Simulation summary

Cs$_{3}$Bi$_{3}$SnS$_{8}$ in R$\bar{3}$m by r²SCAN+rVV10 → main component V$_{zz}$ of the EFG tensor at Cs -16.5 ×10²¹ V/m², Cs-site field-gradient asymmetry parameter 0.27, magnitude of e²qQ/h at the Cs site 1.37 MHz, highest Cs NQR frequency 0.291 MHz, main component V$_{zz}$ of the EFG tensor at Bi -4.24 ×10²¹ V/m², Bi-site field-gradient asymmetry parameter 0.85
A15 V$_{3}$Si by r²SCANh → magnetic moment 0.24 μB/atom
C$_{4}$H$_{12}$F$_{4}$O$_{2}$Se$_{2}$Sn$_{2}$ in P$\bar{1}$, -1.2% strain applied along the [100] axis by r²SCAN+D3(BJ) → theoretical lowest direct bandgap 4.194 eV
Sr$_{2}$CaPbSe$_{4}$ in P4/mmm by r²SCAN+rVV10 → theoretical band gap 1.53 eV
Sc$_{3}$OsC$_{4}$ in C2/m by r2SCAN → density of electronic states at ε$_{F}$ 0.21 per eV per atom
ordered KI$_{0.25}$Br$_{0.75}$ in Cmmm by r²SCAN+rVV10 → theoretical minimum direct band gap with spin-orbit coupling 4.35 eV
ZrCoRuSn in F$\bar{4}$3m by r2SCAN → magnetic moment 0.00 μB/atom
Fe$_{2}$Ir$_{6}$Zn in P4$_{2}$/mnm by r2SCAN → ⟨V$_{Bader}$⟩(Fe) 9.6 Å³, ⟨V$_{Bader}$⟩(Ir) 15.8 Å³, ⟨V$_{Bader}$⟩(Zn) 10.3 Å³
ZnWO$_{4}$ in P2/c, Cl incorporated on the O sublattice, on the 4g position, fractional coordinates 0.24, 0.12, 0.6 by r²SCAN with HSE06 band edges → (0/1+) defect level above the top of the valence band 3.57 eV, acceptor ionization energy (1−/0) 3.58 eV
Sr$_{3}$NiO$_{4}$ in Pmn2$_{1}$ by r²SCAN+U → density ρ 5.22 g/cc
NiRh$_{6}$Ir$_{5}$ in Cmmm by r2SCAN → heat of formation 0.00 eV/atom
Cu$_{3}$TaTe$_{3}$S in R3m by r²SCAN+rVV10 → E_above_hull 18 meV/atom, E$_{coh}$ per atom 4.31 eV/atom, density ρ 6.70 g/cc, formation energy with SOC -0.388 eV/atom
NbMoSe3Te in P3m1, -1% biaxial strain in the (0001) plane by MS1 → electronic density of states near the Fermi level (within about 0.2 eV) 0.512 states/eV per atom
Ba$_{2}$Mg(BO$_{3}$)$_{2}$ in R$\bar{3}$m, evaluated at temperature T = 600 K by r2SCAN → κ$_{L}$ along a 1.9 W m⁻¹ K⁻¹, lattice thermal conductivity along the b axis 1.9 W m⁻¹ K⁻¹, phonon thermal conductivity parallel to c 1.1 W m⁻¹ K⁻¹
Ta$_{2}$Fe$_{3}$Al in P6$_{3}$/mmc by r2SCAN → volume 13.7 Å³/atom
TlBa$_{2}$LaCu$_{2}$O$_{7}$ in Pmm2 by r²SCAN+U → E_above_hull 0.0 meV/atom, density ρ 7.30 g/cc, formation energy with SOC -2.107 eV/atom
PbGeI$_{4}$ in C2/m, atomically thin sheet, 2-layer by rVV10 → cleavage energy 0.27 J/m²
Ca$_{3}$Al$_{2}$O$_{6}$ in I4/mmm, (001)-oriented surface, slab: large by the study of adsorption in HSE06+D4 (starting from r²SCAN's structures) (remark: at this coverage) → fluorine adsorption energy E$_{ads}$ at the HSE06-D4 level 1.30 eV
BaPb$_{3}$ in R$\bar{3}$m, +0.8% (0001) biaxial strain by MS2 → theoretical band gap 0.00 eV; vs observed: unstrained BaPb3 (R-3m): band gap = 0 eV (a metal, no gap)
C$_{11}$H$_{6}$F$_{5}$NO$_{2}$ in P$\bar{1}$ by r²SCAN+rVV10 → NN H–O separation 1.01 Å, NN C–H separation 1.08 Å, NN C–O separation 1.23 Å, NN C–F separation 1.33 Å, minimum C–C interatomic distance 1.37 Å, NN C–N separation 1.40 Å
Co$_{3}$B in I$\bar{4}$ by r2SCAN → electron occupation of the 3d subshell per cobalt atom 7.7, DOS-weighted average of E − E$_{F}$ over occupied Co 3d states -2.89 eV, electron occupation of the 2p subshell per boron atom 2.9, DOS-weighted average of E − E$_{F}$ over occupied B 2p states -4.86 eV
Y3Ga5Si in P-62m, spin-orbit: if heavy by r2SCAN → lowest principal value of ρ$_{e}$-ph at 300 K from r2SCAN with any correction for spin-orbit interaction 27.21 uOhm cm, ratio of worst-direction to best-direction resistivity in r2SCAN, after any SOC correction 2.00, phonon contribution to the electrical resistivity at 77 K (Ziman formula) 6.43 uOhm cm, (1/ρ)(dρ/dT) of the phonon-limited resistivity at 300 K in r2SCAN with any SOC correction 0.350 % per K, Drude relaxation time at 300 K (r2SCAN, with any spin-orbit correction) 7.9 fs, plasma frequency ω$_{p}$ (r²SCAN, with any spin-orbit correction) 4.34 eV
Sr$_{2}$NiGe$_{3}$ in Pmm2 by r2SCAN → C$_{abs}$/V of a small sphere in water (400–700 nm) 15 μm²/μm³, C$_{abs}$/V of a small sphere in water (700–1350 nm) 5.3 μm²/μm³
AuO in C2/c by r2SCAN → NN Au–O separation 2.02 Å
Ca2Al3Ge in Cm by r²SCAN+rVV10 → elastic shear modulus 34 GPa, modulus of elasticity in tension 85 GPa
Zr$_{8}$S$_{3}$ in C2/m by r2SCAN → μ_0M_s 0.015 T, electron spin polarisation at ε$_{F}$ -2 %
TiCo$_{2}$ZnGe$_{2}$ in P$\bar{3}$m1 by HSE06 → theoretical band gap 0.00 eV
LiAuCl$_{4}$ in C2/c by HSE06 → theoretical band gap 3.07 eV
AlCl3 in C2/m, at 300 K by r²SCAN+rVV10 → cubic force at classical thermal amplitudes (% of harmonic) 15, four-phonon percentage of the total scattering rate of heat-carrying phonons 6, percentage of κ$_{lat}$ carried by phonon coherences 3
As$_{2}$SO$_{6}$ in P2$_{1}$2$_{1}$2 by r²SCAN+rVV10 and r²SCAN → effective e$_{33}$ along the optimum direction 0.08 C m⁻², effective d$_{33}$ along the optimum direction 5.4 pC/N, magnitude of the hydrostatic piezoelectric strain constant 0.0 pC/N, maximum g$_{33}$ over all directions 68.1 mV m/N, max. thickness-mode k² 0.2 %, peak electromechanical coupling k² of the shear thickness mode 1.8 %
AlZrSbO$_{6}$ in P4$_{2}$nm by r2SCAN → single-crystal elastic constant C11 289 GPa, single-crystal elastic constant C12 177 GPa, single-crystal elastic constant C13 144 GPa, single-crystal elastic constant C33 458 GPa, single-crystal elastic constant C44 112 GPa, single-crystal elastic constant C66 207 GPa
Pb$_{3}$SnO$_{6}$ in R$\bar{3}$ by PBEsol → theoretical band gap 0.86 eV